{"formula": "CuInS2 (I-42d, 16 atoms per cell, powder X-ray diffraction)", "source": "measured", "cell volume V [Å³]": 340.6}
{"formula": "C5H15P2O6N (P-1, Z = 2, 293 K, diffraction)", "source": "measured", "cell volume V [Å³]": 517.4}